Computed values

[HSE06 hybrid DFT] cesium metaphosphate (space group P21/c): volume = 19.2 Å³/atom
[a learned potential, harmonic, on a structure that the potential relaxed and DFT didn't] BGa2LaTc2 (space group P4/mmm), at: A: lowest optical phonon at Γ (negative if imaginary) by a learned potential = 118 cm⁻¹, highest phonon at Γ without the LO shift by a learned potential = 613 cm⁻¹, lowest phonon among the waves that double the cell (negative if imaginary) by a learned potential = 76 cm⁻¹, most imaginary phonon (negative, or 0 if there is none) by a learned potential = 0 cm⁻¹, top of the phonon spectrum by a learned potential = 696 cm⁻¹, mean phonon frequency by a learned potential = 233 cm⁻¹
[DFT (PBEsol)] CHfN3Ti3 (space group P4mm): formation energy = -1.67 eV/atom
[r2SCAN meta-GGA] BBaF3O (space group P41212): volume = 12.7 Å³/atom [lab value: BBaF3O (Pnma): volume = 14.17 Å³/atom (diffraction)]
[r2SCAN meta-GGA] FeNaSe2 (space group I-42d): density = 3.71 g/cm³, cohesive energy = 3.47 eV/atom
[DFT (PBEsol)] diplatinum silicide (space group P-62m): volume = 14.4 Å³/atom [lab value: Pt2Si (I4/mmm): volume = 15.49 Å³/atom (diffraction)]
[r2SCAN meta-GGA] AgLi16Si6Sr6 (space group Fm-3m): largest atomic moment = 0.05 μB, magnetisation = 0.02 T, size of the spin polarisation at Fermi level = 57 %
[r2SCAN meta-GGA] AuI6Nb (space group R-3): computed least direct gap = 0.42 eV
[r2SCAN meta-GGA] Be5Hf2LaY (space group P-3m1): largest atomic moment = 0.19 μB, magnetisation = 0.00 T, size of the spin polarisation at Fermi level = 0.0 %, lead of parallel spins over the best other order = -1.6 meV per magnetic atom
[HSE06 hybrid DFT] Cl2LiTl (space group P63mc): computed band gap = 3.90 eV
[DFT (PBEsol)] BrCa2P (space group R-3m): elastic Debye temperature = 310.8 K
[DFT-LDA] fcc calcium (space group Fm-3m), -1.5% biaxial strain in the (001) plane: resistivity times mean free path, ρλ (in the basal plane) = 12.20 10⁻¹⁶ Ω m², resistivity times mean free path, ρλ (along c) = 12.65 10⁻¹⁶ Ω m²
[VASP (PBEsol with hybrid band edges)] diamond (C) doped with boron to 10^19.6 cm⁻³ at a growth temperature of 1700 °C: log10 of the holes per cm³ = 17.48, log10 of the solubility per cm³ = 19.76, supersaturation = -0.111 eV
[DFT (PBE)] BaMgSn (space group P4/nmm): formation energy = -0.60 eV/atom
[r2SCAN meta-GGA] SnTeTh (space group P4/nmm): density = 8.84 g/cm³, energy above competing phases = -124 meV/atom, cohesive energy = 4.96 eV/atom, states at Fermi level = 0.21 per eV per atom
[r2SCAN meta-GGA] CuF7Ge (space group Imma): volume = 12.7 Å³/atom
[r2SCAN meta-GGA] lithium metaborate (space group I-42d): density = 2.90 g/cm³, energy above competing phases = -25 meV/atom, cohesive energy = 5.92 eV/atom [lab value: LiBO2 (phase not stated): density = 2.18 g/cm³ (298 K, monoclinic)]
[r2SCAN meta-GGA] Nb4Ni4Si7 (space group I4/mmm): density = 6.80 g/cm³, energy above competing phases = -9 meV/atom, cohesive energy = 5.79 eV/atom, states at Fermi level = 0.43 per eV per atom
[r2SCAN meta-GGA] IrLi2Lu (space group F-43m): magnetic moment = 0.00 μB/atom
[rev-vdW-DF2] ordered CdS0.5Se0.5 (space group P-4m2), -1% uniaxial strain along [001]: computed smallest direct gap = 0.598 eV
[vdW-DF-cx] ordered Sn0.5Ge0.5SSe (space group Pm), +2.4% uniaxial strain along [001]: computed smallest direct gap = 0.430 eV
[rev-vdW-DF2] AlBN2 (space group Cm): lattice constant a = 5.674 Å, lattice constant b = 2.723 Å, lattice constant c = 4.851 Å, density = 3.003 g/cm³, mean distance to the nearest neighbour = 1.592 Å, β of the conventional cell = 103.8 °
[r2SCAN+rVV10] I4Pb5Te3 (space group P-1): formation energy = -0.56 eV/atom
[strained cells' stresses (r2SCAN)] BePdS2 (space group P42/mmc), temperature: 300, bands: hse06, carriers: holes, doping: 19: longitudinal modulus, as AMSET was given it = 151 GPa